Computed values

orthorhombic H4 Mg2 Ru1 in Cmcm, No. 63 was studied in r2SCAN meta-GGA, where its cell volume per atom equals 10 A^3/atom. Experimentally, it has a volume of 10.00 Å³/atom (diffraction).
Within r2SCAN meta-GGA, orthorhombic B2 Fe1 Mn1 in Pmc2₁, No. 26 is found to have a cell volume per atom of 8 A^3/atom.
Within r2SCAN+rVV10, chalcopyrite ZnGeP₂ in I4̄2d, No. 122 is found to have a cell volume per atom of 20 A^3/atom. Experiment gives ZnGeP2 (I-42d) a volume of 20.05 Å³/atom (diffraction).
tetragonal Rh1 Ta2 Zn1 in P4/nmm, No. 129 (spin-restricted) was studied in r2SCAN meta-GGA, where its cell volume per atom equals 16 A^3/atom.
MnFe3Co3Pt in P4mm (-2% biaxial strain in the (001) plane) was studied in HSE06 hybrid DFT (remark: not the ground state; doubtful), where its cell volume per atom equals 13 A^3/atom.
monoclinic Ba2 In3 Ir2 in C2/m, No. 12 was studied in r2SCAN meta-GGA, where its cell volume per atom equals 26 A^3/atom.
Pd2CuGa in P4/mmm was studied in WC, where its cell volume per atom equals 14 A^3/atom.
Within optB88-vdW, TaPd in P4/mmm is found to have a cell volume per atom of 16 A^3/atom.
Within r2SCAN+U, orthorhombic Bi1 Ni1 O3 in Pnma, No. 62 is found to have a cell volume per atom of 12 A^3/atom.
Within r2SCAN meta-GGA, BaAg5Ga2 in Immm is found to have a cell volume per atom of 21 A^3/atom.
monoclinic Ge1 Mg2 N4 Sn1 in Pc, No. 7 was studied in r2SCAN meta-GGA, where its cell volume per atom equals 13 A^3/atom.
monoclinic Nb3 Ta8 in C2/m, No. 12 was studied in r2SCAN meta-GGA, where its cell volume per atom equals 18 A^3/atom.